At the r2SCAN level, Fe₅Si₃ (iron silicide) (P4/mmm) shows a K0 of 173 GPa. In the lab, Fe5Si3 (P63/mcm) shows a bulk modulus of 172 GPa (Synchrotron XRD to 96 GPa).